Formula	Symmetry	Functional	Atomic volume [Å³/atom]	experiment
ZrGeO4	I41md	DFT-HSE06	11.1	ZrGeO4 (I41/a): volume = 10.41 Å³/atom (diffraction)
Sc₅Sb₂As	Pnma	DFT-r2SCAN	22.0	-
Cd2ZnTe3	P3m1	DFT-HSE06	33.2	-
Ge₂BiNbO₆	R3	rVV10	16.1	-